{"formula": "Cl₈Hg₂MnNa", "sg": "P-1, triclinic", "xc": "r2SCAN+U+rVV10", "volume per atom [A^3/atom]": 24.5}
{"formula": "MgV3O6", "sg": "P1", "xc": "r2SCAN+U", "ΔE_hull [meV per atom]": 95, "D_calc [g/cm3]": 4.05}
{"formula": "AlAu₂Ti", "sg": "Fm-3m, cubic", "xc": "DFT (r2SCAN)", "frequency-pressure slope of the highest phonon mode [cm-1/GPa]": 3.8, "−d ln ω_max/d ln V": 2.64, "minimum mode Grüneisen parameter for frequencies at or above 50 cm-1": 2.64, "B0 [GPa]": 155}
{"formula": "CaNb₂O₄", "sg": "Pbcm, orthorhombic", "xc": "hybrid DFT (HSE06)", "optical permittivity ε_opt": 7.71, "n": 2.78, "Δn": 1.182, "reflectivity below the band gap": 0.221, "optical polarizability [Å³ per formula unit]": 14.5}
{"formula": "GaMnZr₂", "sg": "P4/mmm, tetragonal", "xc": "DFT (r2SCAN)", "CIELAB lightness": 78, "CIELAB a*": 2, "b* coordinate in CIELAB colour space": 5, "C* value in CIELAB color space": 6}
{"formula": "KLaTe₂", "sg": "R-3m, rhombohedral", "case": "Mg atom occupying a La lattice site (Mg_La)", "xc": "r2SCAN+rVV10 with HSE06 band edges", "zero-phonon line (ZPL) for electron capture at q = 0 [eV]": 1.65, "relaxation energy E_rel (electron capture, initial charge 0) [eV]": 0.74, "mean phonon energy of the q → q − 1 electron-capture transition with q = 0 [meV]": 14, "S (Huang–Rhys, lower bound) for e⁻ capture at q = 0": 54.5, "classical barrier height Eb for radiationless electron capture at defect charge 0 [eV]": 0.28, "luminescence peak if a centre of charge 0 captures an electron radiatively [eV]": 0.92}
{"formula": "K₂PdCl₄(100)/GaAs(111)A interface, fit 2", "xc": "r2SCAN+rVV10", "work of separation W_sep [J/m²]": 0.213, "shortest nearest-neighbor distance across the interface [angstrom]": 3.11, "interface dipole barrier [eV]": -1.55}
{"formula": "AsSiTa", "sg": "P4/nmm, tetragonal", "xc": "DFT (r2SCAN)", "bulk modulus B0 [GPa]": 169}
{"formula": "CsI₅", "sg": "Cmcm, orthorhombic", "xc": "r2SCAN+rVV10", "mean atoms-in-molecules (AIM) basin volume for Cs [Å^3]": 40.3, "mean atoms-in-molecules (AIM) basin volume for I [Å^3]": 47.5}
{"formula": "Ga₂SeTe₃Zn", "sg": "P1, triclinic", "case": "positive charge carriers (holes)", "xc": "HSE06 + SOC", "Seebeck coefficient α for a doping density of 1e+18/cm³ at 600 K [uV/K]": 530, "Seebeck coefficient α for a doping density of 1e+19/cm³ at 600 K [uV/K]": 338, "Seebeck coefficient α for a doping density of 1e+20/cm³ at 600 K [uV/K]": 178, "Seebeck coefficient α for a doping density of 1e+21/cm³ at 600 K [uV/K]": 75}
{"formula": "Na2Li2TiS2O2", "sg": "C2/m", "xc": "DFT (r2SCAN)", "volume per atom [A^3/atom]": 13.8}
{"formula": "Al₄Ba₃O₉", "sg": "P-1, triclinic", "case": "at 600 K", "xc": "DFT (r2SCAN)", "a-axis lattice thermal conductivity [W/mK]": 1.3, "phonon thermal conductivity along b [W/mK]": 1.7, "κ_lat (c axis) [W/mK]": 1.8}
{"formula": "ordered Cd₀.₇₅Zn₀.₂₅O", "sg": "Pmn2₁, orthorhombic", "xc": "r2SCAN + SOC", "remark": "The undoped crystal's own electrons and holes change the coefficient by 10 μV/K or more up to 10¹⁸ per cm³ at 300 K, up to 10¹⁹ at 600 K and up to 10²⁰ at 900 K, and the second set's often at heavier doping and lower temperature too. Those values, of which some even have their sign reversed, hang on the gap, and on giving electrons and holes the same relaxation time. r2SCAN usually makes a gap too narrow. HSE06 gives these bands a gap of 1.29 eV", "electrical conductivity per relaxation time σ/τ of the undoped material at room temperature [×10¹⁸ per Ω m s]": 0.013, "electrical conductivity per relaxation time σ/τ of the undoped material at 600 K [×10¹⁸ per Ω m s]": 0.42, "electrical conductivity per relaxation time σ/τ of the undoped material at 900 K [×10¹⁸ per Ω m s]": 1.5}
{"formula": "Ag₂Br₉CeRb₃", "sg": "C2/m, monoclinic", "xc": "hybrid DFT (HSE06)", "computed bandgap energy [eV]": 0.00}
{"formula": "BrClIK₃", "sg": "P2₁/m, monoclinic", "xc": "r2SCAN+rVV10", "formation energy [eV per atom]": -1.96}
{"formula": "C₆H₈Cl₂N₂O₂Zn", "sg": "Pc, monoclinic", "case": "positive charge carriers (holes)", "xc": "r2SCAN + SOC", "remark": "The holes are so heavy that they may hop rather than move in bands, which the calculation assumes", "Seebeck coefficient α for a doping density of 1e+18/cm³ at 600 K [uV/K]": 772, "Seebeck coefficient α for a doping density of 1e+19/cm³ at 600 K [uV/K]": 574, "Seebeck coefficient α for a doping density of 1e+20/cm³ at 600 K [uV/K]": 375, "Seebeck coefficient α for a doping density of 1e+21/cm³ at 600 K [uV/K]": 169}
{"formula": "BaSn2Cl6", "sg": "C2/m", "xc": "hybrid DFT (HSE06)", "computed bandgap energy [eV]": 3.98}
{"formula": "Sr3Au4In", "sg": "Immm", "xc": "DFT (r2SCAN)", "real part ε1 of the complex permittivity for 633 nm light": -5.5, "imaginary part of the relative permittivity at 633 nm": 7.4}
{"formula": "C₆H₅NTe₃", "sg": "P2₁/m, monoclinic", "case": "at 1 GPa", "xc": "DFT (r2SCAN)", "remark": "doubtful", "density of states N(E) averaged over approximately EF ± 0.4 eV [states/eV per atom]": 0.124}
{"formula": "Al₂O₅Si", "sg": "Cmcm, orthorhombic", "xc": "DFT-PBEsol", "volume per atom [A^3/atom]": 9.3, "measured": "Al2O5Si (P-1): volume = 9.14 Å³/atom (diffraction)"}
{"formula": "Sn₄Ti₇", "sg": "R-3m, rhombohedral", "xc": "PET-OMAD-S (machine-learned potential)", "lowest optical phonon frequency at Γ (imaginary shown as negative) [1/cm]": 69.81}
{"formula": "RuSiTa", "sg": "Pnma, orthorhombic", "xc": "r2SCAN+SOC", "density of states N(E) averaged over approximately EF ± 0.4 eV [states/eV per atom]": 0.559}
{"formula": "BiSc₆Se₃Si₂", "sg": "C2/m, monoclinic", "xc": "DFT (r2SCAN)", "average interband ε₂ between 800 and 2500 nm": 10}
{"formula": "layered CoLiO₂", "xc": "hybrid DFT (HSE06)", "formation energy [eV per atom]": -1.71, "measured": "formation enthalpy = -678.1 kJ/mol (powder, 298 K, high-temperature oxide melt drop solution calorimetry)"}